Calculated properties

| compound | space group | system | theory | remark | result | measured |
|---|---|---|---|---|---|---|
| RbPdRhF6 | Imma | - | r2SCAN | - | EFG V_zz (Rb) -0.33 ×10²¹ V/m²; asymmetry parameter η of the Rb EFG tensor 0.30; magnitude of the Rb quadrupole coupling constant 1.08 MHz; max. NQR freq. (Rb) 0.546 MHz; EFG V_zz (Rh) 6.51 ×10²¹ V/m²; asymmetry parameter η of the Rh EFG tensor 0.09 | - |
| Ba4TeSe3 | No. 166 | - | HSE06 | - | calculated minimum direct energy gap 2.792 eV | - |
| Ag2SrSb2 | No. 129 | - | r²SCAN+rVV10 | - | K_0 62 GPa | - |
| Mg4YSr | No. 216 | - | r2SCAN | - | electron occupation of the 4d subshell per yttrium atom 2.4; E_F-referenced center of mass of the occupied Y 4d partial DOS -0.97 eV | - |
| rhombohedral indium(II) selenide | - | at 1.5 GPa | rev-vdW-DF2 | without LO-TO splitting | highest phonon wavenumber at q = 0 (without LO–TO splitting) 225 cm⁻¹ | InSe (γ (3R), R3m) at ambient pressure: highest zone-centre phonon 225 cm⁻¹ (single crystal, A1 nonpolar mode, Raman scattering) |
| indium orthoniobate (InNbO4) | No. 12 | H at an interstitial site (H_i) | DD-RSH-CAM | - | ε(+/0) − E_v 4.73 eV; E_c − ε(+/0) 1.77 eV | - |
| Ba3Au4In4 | I-43m | - | r2SCAN | - | wavelength at the reflectance minimum 650 nm; minimum reflectance of the dip 46 % | - |
| CuTiF6 | I4/mmm | - | r2SCAN | - | band gap pressure coefficient -54.5 meV/GPa; calculated V(dE_g/dV) 4.26 eV; calculated volume deformation potential of the minimum direct band gap 4.02 eV; normalized volume derivative of the magnetic moment, (V/M)(dM/dV) 0.07; inverse volume compressibility 78.2 GPa | - |
| MgAl2Se4/MoTeS van der Waals heterostructure | - | - | r²SCAN+rVV10 with HSE06 band edges | this method failed a lab check: barrier for holes | valence band offset of MoTeS with respect to MgAl2Se4 -0.822 eV | - |
| gamma-BIBO | - | interstitial B (B_i), optimal growth conditions for forming the defect | r²SCAN with HSE06 band edges | further charges may be stable | defect formation energy at mid-gap 2.38 eV | - |
| tellurium(VI) oxide (TeO3) | No. 62 | - | r2SCAN | - | electronic dielectric constant 4.48; phonon contribution to the static permittivity 8.05; refractive index (RI) 2.12; n_max − n_min 0.059; normal-incidence reflectance below the band gap 0.128; optical polarizability 6.05 Å³ per formula unit | - |
| anatase titanium(IV) oxide | - | - | r2SCAN | without LO-TO splitting | highest phonon wavenumber at q = 0 (without LO–TO splitting) 639 cm⁻¹ | highest zone-centre phonon 639 cm⁻¹ (anatase, powder, Raman) |
| MgPdPt2O6 | Cmmm | Fe on Mg's site, in equilibrium with the phases into which the crystal would decompose | r²SCAN with HSE06 band edges | - | formation energy at the VBM for charge state 0 1.14 eV; formation energy at the VBM for charge state -2 6.12 eV | - |
| VCa5O6 | No. 12 | at T = 300 K | r²SCAN+U | - | 100 × F_cubic/F_harmonic at classical thermal displacements 15; percent 4-phonon contribution to τ⁻¹ of heat-carrying phonons 7 | - |
| BaAgSiGe2 | I4mm | - | PET-OMat-S (machine-learned potential) | - | lowest zone-centre optic mode frequency (negative when imaginary) 89.97 cm⁻¹ | - |
| Mg2ZnN2 | I4/mmm | +2% uniaxial strain along [100] | PET-OMAD-S (machine-learned potential) | - | E_strain 3.319 meV/atom; uniaxial stress (+ tensile, − compressive) 4.365 GPa | - |
| Nb(O2)F5 | Imm2 | - | r²SCAN+rVV10 | - | magnetic moment 0.00 μB/atom | - |
| Mg4As2O | No. 227 | - | r2SCAN | the magnetic order is undecided | magnetic moment 0.06 μB/atom | - |
| Th4B2C5 | No. 12 | - | r2SCAN | - | E_form -0.52 eV/atom | - |
| AgNaF4 | No. 140 | - | r2SCAN | - | E_form -1.89 eV/atom | - |
| Zr3In2OF12 | No. 166 | - | r2SCAN | without LO-TO splitting | highest phonon wavenumber at q = 0 (without LO–TO splitting) 659 cm⁻¹ | - |
| ZrWSe3Te | P3m1 | at 4 GPa | rVV10 | - | lowest zone-centre optic mode frequency (negative when imaginary) 26.15 cm⁻¹ | - |
| AgNi8 | No. 139 | - | EAM (force field) | - | lowest zone-centre optic mode frequency (negative when imaginary) 134.6 cm⁻¹ | - |
| Ba4B8TeO19 | No. 9 | - | r2SCAN | - | shortest B–O distance 1.37 Å; shortest Te–O distance 1.88 Å; shortest Ba–O distance 2.64 Å | - |
| calcium silicofluoride (CaSiF6) | No. 148 | - | r2SCAN | - | CBM effective mass 0.60 mₑ | - |
| grumiplucite (Bi2HgS4) | C2/m | - | r²SCAN+rVV10 | - | m*_DOS (electrons) 0.30 mₑ; effective density of states for electrons at room temperature 4.1e+18 cm^-3; splitting between the lowest and second-lowest conduction bands 0.53 eV; hole mass 0.60 mₑ; density-of-states mass m_d* for holes 0.73 mₑ; valence band effective density of states N_v at room temperature 1.6e+19 cm^-3 | - |
| ZrBa3F10 | No. 63 | - | r2SCAN | - | mean Bader charge on barium atoms 1.74 e; mean Bader charge on zirconium atoms 2.88 e; mean Bader charge on fluorine atoms -0.81 e | - |
| Sr2BaO3 | No. 71 | Sr antisite on the Ba site (Sr_Ba), optimal growth conditions for forming the defect | r²SCAN with HSE06 band edges | Its formation energy is below zero at every Fermi level, so either the crystal takes up this defect in bulk, or a competing phase that would limit it isn't listed | defect formation energy at mid-gap -0.24 eV | - |
| BaPd3Au2 | P6/mmm | - | r2SCAN | - | orbital-resolved DOS at E_F for Ba 5d (eV⁻¹ per Ba atom) 0.11; orbital-resolved DOS at E_F for Pd 4d (eV⁻¹ per Pd atom) 0.69; orbital-resolved DOS at E_F for Au 5d (eV⁻¹ per Au atom) 0.17 | - |
| SnNpHgCl6 | No. 149 | - | r²SCAN+rVV10 | - | CBM effective mass 38.00 mₑ | - |
| K2LiGaP2 | Ibam | - | PBEsol | - | volumetric mass density 2.648 g/cm^3; mean distance to the closest neighbouring atom 2.726 Å; unit-cell parameter a 6.068 Å; b 14.64 Å; c 6.121 Å; average distance between Ga and its 4 nearest neighbours 2.436 Å | - |
| Bi2InBa7O2 | No. 139 | - | r²SCAN+rVV10 | - | magnitude of the Bi quadrupole coupling constant 122 MHz; max. NQR freq. (Bi) 20.2 MHz; EFG V_zz (O) 3.37 ×10²¹ V/m²; asymmetry parameter η of the O EFG tensor 0.01; magnitude of the O quadrupole coupling constant 2.09 MHz; max. NQR freq. (O) 0.626 MHz | - |